Simulation summary

With r2SCAN, we obtain for Hf2TiCu4Si4 in Immm a G of 91.2 GPa, an elastic modulus of 230 GPa, a Poisson's ratio of 0.26, a volumetric mass density of 8.18 g/cm3, a modulus of hydrostatic compression of 160 GPa and a universal anisotropic index of 0.27.
With r2SCAN, we obtain for Rh2O3(II)-type Ga2O3 a G of 108 GPa and an elastic modulus of 281 GPa. Measurements on Ga2O3 (β, C2/m) find a shear modulus of 88 GPa (Voigt average from measured single-crystal stiffnesses) and a Young's modulus of 228 GPa (single crystal).
With r2SCAN+rVV10, we obtain for K2NaInI4 in #10 ([010] axis strained by +1.5%, remaining dimensions unchanged) an E(ε) − E(0) of 0.675 meV/atom and a uniaxial stress (tension positive) of 0.352 GPa.
Calculations on Am(OH)2Cl in #11 with HSE06 yield a computed bandgap energy of 3.37 eV.
With Stillinger-Weber (force field), we obtain for Zn3Se2Te in P3m1 a bulk elastic modulus of 77 GPa.
With r2SCAN, we obtain for MgGaTlSe2Te2 in #5 (strained +3% in shear between [001] and [010]) a minimum optical phonon frequency ω_min at the Γ point (imaginary modes negative) of 50.62 cm⁻¹.
Calculations on Ca3ZnSc3S8 in #166 with r2SCAN yield an EFG tensor eigenvalue Vzz for Ca of -0.84 ×10²¹ V/m², a calcium electric field gradient (EFG) asymmetry parameter of 0.88, a magnitude of the Ca quadrupole coupling constant of 0.834 MHz, a highest-frequency Ca NQR line of 0.164 MHz, an EFG tensor eigenvalue Vzz for Zn of 0.22 ×10²¹ V/m² and a zinc electric field gradient (EFG) asymmetry parameter of 0.00.
Calculations on the La_Ca defect in Ba2CaUO6 in #12 with r2SCAN with HSE06 band edges (remark: further charges may be stable) yield a number of unpaired electrons per defect of charge +1 of 0.00 and a number of unpaired electrons per defect of charge 0 of 1.
With r2SCAN, we obtain for Ti2Au6Zn in #12 a reflectance trough wavelength of 550 nm and a reflectance at the dip of 49 %.
Calculations on the Mg2HgTe3 (010) surface in #9 with r2SCAN yield a surface energy per unit area of 0.26 J m-2.
Calculations on BaCoRhO6 in #1 with r2SCAN+U shifted to the HSE06 gap yield a computed E_onset − Eg of 0.08 eV, a photon energy hν at the 10 per micron onset of direct absorption of 1.74 eV, a linear absorption coefficient (direct transitions, 589 nm) of 37 per μm and an ideal solar cell efficiency η (thickness L = 0.5 μm, direct absorption) of 29.8 %.
Calculations on Cu5Zn2Al in #139 with r2SCAN yield a G of 45.1 GPa, an elastic modulus of 122 GPa, a Poisson's ratio of 0.36, a volumetric mass density of 8.06 g/cm3, a modulus of hydrostatic compression of 143 GPa and a universal anisotropic index of 6.2.
With r2SCAN+rVV10, we obtain for YCuTe2 in #62 a number of 4d electrons per yttrium atom in filled states of 2.0, a number of 3d electrons per copper atom in filled states of 9.8, a Cu 3d-band center vs. VBM (occupied states) of -2.60 eV, a number of 5s electrons per tellurium atom in filled states of 1.7, a Te 5s-band center vs. VBM (occupied states) of -11.37 eV and a number of 5p electrons per tellurium atom in filled states of 4.6.
With r2SCAN, we obtain for Si (100) contacted by Sc5Si3, with Sb segregated at the interface an interfacial energy σ of 0.82 J m-2.
With HSE06, we obtain for RuGe2 in C2/m (at 20 GPa) (remark: without LO-TO splitting) a top zone-centre optical mode of 403 cm⁻¹.
With r2SCAN+rVV10, we obtain for GeS2 in #137 an average Ge Bader charge of 1.40 e and an average S Bader charge of -0.70 e.
With r2SCAN+D3(BJ), we obtain for orthorhombic InS in Pnnm a minimum optical phonon frequency ω_min at the Γ point (imaginary modes negative) of 42.52 cm⁻¹, a lattice thermal conductivity at 300 K, averaged over x, y and z of 5.963 W m-1 K-1 and a mean phonon thermal conductivity κph at 300 K, excluding phonon-isotope scattering of 5.977 W m-1 K-1.
With r2SCAN+rVV10, we obtain for CuS2O6F2 in #2 a Nv at 300 K of 1.2e+21 cm^-3 and a spacing between the uppermost valence band and the next one of like spin of 0.54 eV.
With PBEsol, we obtain for Ba2TiTaO6 in #123 a bulk elastic modulus of 180 GPa.
With r2SCAN+rVV10, we obtain for C4H7ON in #2 an E_above_hull of 101 meV/atom, a cohesive energy (E_coh) of 4.53 eV atom⁻¹ and a volumetric mass density of 1.40 g/cm3.
Calculations on BaIn2Te2Se2 in #66 (T/K = 300) with r2SCAN+rVV10 yield a lattice thermal conductivity of 1.4 W m-1 K-1, a κL (isotopically pure) of 1.4 W m-1 K-1, a lattice thermal conductivity including grain-boundary scattering (100 nm grains) of 1.0 W m-1 K-1, a phonon thermal diffusivity of 1.2 mm²/s, a constant-volume heat capacity of 1.16 MJ/(m³ K) and an anharmonic phonon linewidth as a percentage of phonon frequency (weighted by heat capacity) of 2.2.
Calculations on Ag3TiF7 in R3m with r2SCAN yield an elastic constant C11 of 91.7 GPa, an elastic constant C12 of 54.2 GPa, an elastic constant C13 of 59.3 GPa, an elastic constant C33 of 111 GPa, an elastic constant C44 of 20.4 GPa and an elastic constant C14 of 7.2 GPa.
With r2SCAN+rVV10 with HSE06 band edges, we obtain for the V_Bi defect in SrBiS2F in #129 (remark: By its imaginary polar vibration the perfect crystal would distort at 0 K, and these numbers are for the undistorted form) a ZPL energy for electron capture by the +3 charge state of 0.83 eV and a reorganisation energy λ for electron capture by a centre of charge +3 of 1.06 eV.
Calculations on Zr2Se in Pnnm with r2SCAN yield a dNN(Zr–Se) of 2.74 Å.
With PBEsol, we obtain for CaAs2 in P21/m a mean atomic volume of 22.0 Å^3/atom.
With HSE06, we obtain for InAlSe2 in #2 (remark: doubtful: it includes the strain energy of another functional's geometry) a formation energy per atom of -0.77 eV atom⁻¹.
With r2SCAN+rVV10, we obtain for C4H11NO4 in #4 a number of 2p electrons per nitrogen atom in filled states of 4.0 and a N 2p-band center vs. VBM (occupied states) of -6.96 eV.
Calculations on FePd3O6 in #65 with r2SCAN+U yield a G of 70.2 GPa, an elastic modulus of 189 GPa, a Poisson's ratio of 0.34, a volumetric mass density of 7.10 g/cm3, a modulus of hydrostatic compression of 201 GPa and a universal anisotropic index of 1.3.
Calculations on BiInO3 in Pna21 (+1.2% biaxial strain in the (001) plane) with r2SCAN yield a static k value of 54.6. In the lab, BiInO3 (Pnma) shows a static permittivity of 45 (film, impedance analyser).
With r2SCAN, we obtain for Hf3ZrRh2 in #99 an Im ε_inter at ħω = 0.5 eV of 71, an Im ε_inter at ħω = 0.75 eV of 44, an Im ε_inter at ħω = 1 eV of 27, an Im ε_inter at ħω = 1.25 eV of 21, an Im ε_inter at ħω = 1.5 eV of 23 and an Im ε_inter at ħω = 2 eV of 25.
Calculations on N substituting for F in Sr5Pb3F in Fmmm (1 in 4) with SevenNet-0 (machine-learned potential) yield a substitutional energy of 4.99 eV.
Calculations on Pd3Au2Zn in #65 with r2SCAN yield an EFG tensor eigenvalue Vzz for Zn of 2.52 ×10²¹ V/m², a zinc electric field gradient (EFG) asymmetry parameter of 0.33, a magnitude of the Zn quadrupole coupling constant of 7.44 MHz and a highest-frequency Zn NQR line of 2.19 MHz.